{"compound": "ScZr4Pt5Sn5", "space_group": "R3m", "method": "r2SCAN meta-GGA", "tin 5s occupation number per atom": 1.4, "barycentre of the filled part of the Sn 5s band referenced to the Fermi energy [eV]": -7.49, "tin 5p occupation number per atom": 3.1, "barycentre of the filled part of the Sn 5p band referenced to the Fermi energy [eV]": -2.55}
{"compound": "monoclinic Nb4W2C5 (niobium tungsten carbide)", "space_group": "C2, #5", "method": "GGA-PBEsol", "N(E) within ~0.4 eV of EF [states/eV per atom]": 0.384, "VRH shear modulus G [GPa]": 171.9, "E_Hill [GPa]": 427.4, "Poisson's ratio (Voigt–Reuss–Hill average)": 0.243}
{"compound": "GeS2", "space_group": "P42/nmc", "system": "interstitial H", "method": "r²SCAN+rVV10 with HSE06 band edges", "number of unpaired electrons in the +1 charge state": 0.00, "number of unpaired electrons in the 0 charge state": 1, "number of unpaired electrons in the -1 charge state": 0.00}
{"compound": "tetragonal Be1 Mg1 P4 Si2", "space_group": "I-4, #82", "system": "H in an interstitial position", "method": "HSE06 hybrid DFT", "(-/+) defect level above the top of the valence band [eV]": 1.52, "(-/+) defect level below the bottom of the conduction band [eV]": 0.46}
{"compound": "trigonal RbAgNpCl6 (rubidium silver neptunium chloride)", "space_group": "P-31c, #163", "method": "r²SCAN+rVV10", "magnetization [T]": 0.12}
{"compound": "trigonal AgZnRhF6 (silver zinc rhodium fluoride)", "space_group": "P-31c, #163", "system": "at 300 K", "method": "r2SCAN meta-GGA", "wavenumber below which vibrational modes carry 50% of the heat current [cm⁻¹]": 44, "wavenumber below which vibrational modes carry 90% of the heat current [cm⁻¹]": 151}
{"compound": "α-Ga2O3(11-20)–La interface", "method": "r²SCAN with HSE06 band edges", "remark": "this method failed its lab check", "n-type SBH [eV]": -0.31, "p-type SBH [eV]": 4.93}
{"compound": "triclinic C4H9CaCl2N3O11", "space_group": "P-1, #2", "method": "r²SCAN+rVV10", "hull distance [meV per atom]": 613, "cohesive energy (E_coh) [eV atom⁻¹]": 4.05, "ρ_calc [g/cm^3]": 2.10}
{"compound": "orthorhombic RbFe2S3 (rubidium iron sulfide)", "space_group": "Cmcm, #63", "method": "r2SCAN meta-GGA", "volume per atom [Å^3/atom]": 24.2, "experiment": "volume 23.52 Å³/atom (diffraction)"}
{"compound": "orthorhombic Ca2Pd2Zn intermetallic", "space_group": "Immm, #71", "method": "BLYP", "volume per atom [Å^3/atom]": 22.5}
{"compound": "TlCu7O4", "space_group": "C2/m", "method": "AM05", "orientationally averaged effective hole mass (harmonic average) [mₑ]": 0.546}
{"compound": "monoclinic Cl4 I1 In5", "space_group": "C2/m, #12", "method": "HSE06 hybrid DFT", "calculated lowest direct bandgap [eV]": 1.31, "calculated Eg (with SOC) [eV]": 1.28, "calculated smallest same-k valence-to-conduction gap with SOC [eV]": 1.28}
{"compound": "monoclinic Ag1 In1 S1 Se1", "space_group": "Cc, #9", "method": "r²SCAN + spin-orbit coupling", "remark": "The undoped crystal's own electrons and holes change the coefficient by 10 μV/K or more up to 10¹⁹ per cm³ at 900 K, and the second set's often at heavier doping and lower temperature too. Those values, of which some even have their sign reversed, hang on the gap, and on giving electrons and holes the same relaxation time. r2SCAN usually makes a gap too narrow. HSE06 gives these bands a gap of 1.22 eV", "intrinsic electrical conductivity in the most conductive direction divided by the relaxation time at 600 K [×10¹⁸ per Ω m s]": 0.0079, "intrinsic electrical conductivity in the most conductive direction divided by the relaxation time at 900 K [×10¹⁸ per Ω m s]": 0.13, "second-largest eigenvalue of the σ/τ tensor at zero doping and 600 K [×10¹⁸ per Ω m s]": 0.0071, "second-largest eigenvalue of the σ/τ tensor at zero doping and 900 K [×10¹⁸ per Ω m s]": 0.12, "σ3/τ (undoped, 600 K) [×10¹⁸ per Ω m s]": 0.0063, "σ3/τ (undoped, 900 K) [×10¹⁸ per Ω m s]": 0.10}
{"compound": "tetragonal O4 Si1 Zn2", "space_group": "I-42d, #122", "system": "(101) facet, top layer a half-occupied layer of Zn, then Zn and O", "method": "r2SCAN meta-GGA", "position of filled surface states above the valence band edge [eV]": 0.31, "energy separation of unfilled surface states below the conduction-band bottom [eV]": 0.12, "average surface stress (fxx + fyy)/2 (positive in tension) [N/m]": 0.5}
{"compound": "monoclinic NiMnS4 (nickel manganese sulfide)", "space_group": "C2/m, #12", "system": "at 600 K", "method": "r²SCAN+rVV10", "median group velocity vg of the heat carriers in the most thermally resistive direction [km/s]": 0.89, "median phonon scattering time for heat-carrying modes in the direction of poorest heat conduction [ps]": 17}
{"compound": "monoclinic NaAgBiCl5 (sodium silver bismuth chloride)", "space_group": "C2/c, #15", "method": "r²SCAN+rVV10", "EFG tensor eigenvalue Vzz for Na [×10²¹ V/m²]": -0.84, "EFG asymmetry parameter η at the Na site": 0.97, "unsigned quadrupole coupling constant (QCC) of Na [MHz]": 2.12, "highest NQR transition frequency for Na [MHz]": 1.22, "EFG tensor eigenvalue Vzz for Ag [×10²¹ V/m²]": 3.35, "EFG asymmetry parameter η at the Ag site": 0.22}
{"compound": "monoclinic B1 Br2 Cl3 Sc4", "space_group": "C2/m, #12", "method": "r2SCAN meta-GGA", "spectral position of the reflectivity minimum [nm]": 430, "reflectivity at the bottom of the spectral dip [%]": 15}
{"compound": "cation-ordered orthorhombic ZnTiN2", "method": "r2SCAN meta-GGA", "unsigned quadrupole coupling constant (QCC) of Ti [MHz]": 8.11, "highest NQR transition frequency for Ti [MHz]": 1.60}
{"compound": "K5AgO2Se", "space_group": "P4/mmm", "system": "+1% uniaxial strain along [001]", "method": "r²SCAN+rVV10", "electron effective mass [mₑ]": 1.12}
{"compound": "trigonal Tl2NiPd3Se6 (thallium nickel palladium selenide)", "space_group": "P-3m1, #164", "method": "HSE06 hybrid DFT", "calculated lowest direct bandgap [eV]": 0.55, "calculated Eg (with SOC) [eV]": 0.47, "calculated smallest same-k valence-to-conduction gap with SOC [eV]": 0.49}
{"compound": "tetragonal CuInTe2(001)/cubic CdSe(100), fit 2", "method": "r²SCAN+rVV10 with HSE06 band edges", "remark": "not checked against measurements", "barrier height for holes going from CuInTe2 to CdSe [eV]": 1.11, "barrier height for electrons going from CdSe to CuInTe2 [eV]": 0.55}
{"compound": "tetragonal Ti5NiIr4 intermetallic", "space_group": "P4/mmm, #123", "method": "r2SCAN meta-GGA", "elastic tensor component C11 [GPa]": 369, "elastic tensor component C12 [GPa]": 142, "elastic tensor component C13 [GPa]": 179, "elastic tensor component C33 [GPa]": 320, "elastic tensor component C44 [GPa]": 73.0, "elastic tensor component C66 [GPa]": 68.8}
{"compound": "orthorhombic Au3SnSb2 (gold tin antimonide)", "space_group": "Fmmm, #69", "method": "r²SCAN-L", "volume per atom [Å^3/atom]": 23.8}
{"compound": "La7CuBr12", "space_group": "R-3", "method": "r²SCAN+rVV10", "worst-axis resistivity scaling figure of merit ρ0 × λ [×10⁻¹⁶ Ω m²]": 228}
{"compound": "tetragonal Mg2 Se4 Si1", "space_group": "I-42m, #121", "method": "SevenNet-0 (machine-learned potential)", "volume per atom [Å^3/atom]": 27.5}
{"compound": "triclinic Cu1 O14 S2 Te2 Tm2", "space_group": "P-1, #2", "method": "r2SCAN meta-GGA", "Tm a-axis RMS displacement at 298 K [Å]": 0.076, "r.m.s. amplitude of vibration of thulium parallel to the b axis at 298 K [Å]": 0.076, "298 K rms displacement ⟨u_c²⟩^(1/2) of thulium atoms [Å]": 0.079, "Cu a-axis RMS displacement at 298 K [Å]": 0.072, "r.m.s. amplitude of vibration of copper parallel to the b axis at 298 K [Å]": 0.094, "298 K rms displacement ⟨u_c²⟩^(1/2) of copper atoms [Å]": 0.088}
{"compound": "CrMnFeSb", "space_group": "F-43m", "method": "r2SCAN meta-GGA", "electronic density of states N(EF) with SO coupling [per eV per atom]": 0.28}
{"compound": "monoclinic Sc(ClO4)2(OH)·H2O", "space_group": "P2_1/c, #14", "method": "r²SCAN+rVV10", "EFG tensor eigenvalue Vzz for Sc [×10²¹ V/m²]": -1.14, "EFG asymmetry parameter η at the Sc site": 0.51, "unsigned quadrupole coupling constant (QCC) of Sc [MHz]": 6.09, "highest NQR transition frequency for Sc [MHz]": 1.27}
{"compound": "rhombohedral Sr3CaY3Te8 (strontium calcium yttrium telluride)", "space_group": "R-3m, #166", "method": "r²SCAN+rVV10", "unsigned quadrupole coupling constant (QCC) of Ca [MHz]": 0.071, "highest NQR transition frequency for Ca [MHz]": 0.015, "EFG tensor eigenvalue Vzz for Y [×10²¹ V/m²]": 2.47, "EFG asymmetry parameter η at the Y site": 0.32}
{"compound": "CsH2AsO4", "space_group": "Fdd2", "system": "at 300 K", "method": "r2SCAN meta-GGA", "cubic-to-harmonic force ratio in percent at classical thermal displacements": 18, "four-phonon percentage of the total scattering rate of heat-carrying phonons": 26, "percentage of lattice thermal conductivity from wave-like tunnelling": 52}
{"compound": "Fm-3m CaF2(110) on Fddd Sc2S3(001)", "method": "r²SCAN+rVV10 with HSE06 band edges", "barrier height for holes going from CaF2 to Sc2S3 [eV]": -5.60, "barrier height for electrons going from Sc2S3 to CaF2 [eV]": 1.96}
{"compound": "tetragonal TaZn2Si (tantalum zinc silicide)", "space_group": "P4/mmm, #123", "method": "PET-OMat-S (machine-learned potential)", "min. optical phonon freq. at Γ (imag. as negative) [cm⁻¹]": -55.61}